{"compound": "monoclinic BiTaO4", "space_group": "P2/c", "method": "DFT (r2SCAN)", "atomic volume [Å^3/atom]": 13.4, "lab value": "BiTaO4 (Pnna): volume 13.72 Å³/atom (diffraction)"}
{"compound": "monoclinic Na2AgPaTe4", "space_group": "P2/m", "method": "r²SCAN+rVV10", "atomic volume [Å^3/atom]": 30.0}
{"compound": "tetragonal Ga4As2PSb", "space_group": "I-4", "method": "GFN1-xTB (tight binding)", "atomic volume [Å^3/atom]": 24.7}
{"compound": "Cu2HgPbTe4", "space_group": "I-42m", "method": "PET-MAD-S 1.6 (machine-learned potential)", "atomic volume [Å^3/atom]": 31.4}
{"compound": "double perovskite LiNd2OsO6", "method": "DFT (r2SCAN)", "atomic volume [Å^3/atom]": 12.1}
{"compound": "orthorhombic CsMg2Sn2As3", "space_group": "Pmmm", "method": "DFT (r2SCAN)", "atomic volume [Å^3/atom]": 29.8}
{"compound": "trigonal RbCaPuBr6", "space_group": "P-31c", "method": "r²SCAN+U", "atomic volume [Å^3/atom]": 40.2}
{"compound": "LiAgC2", "space_group": "P-6m2", "method": "DFT (PBEsol)", "atomic volume [Å^3/atom]": 16.2}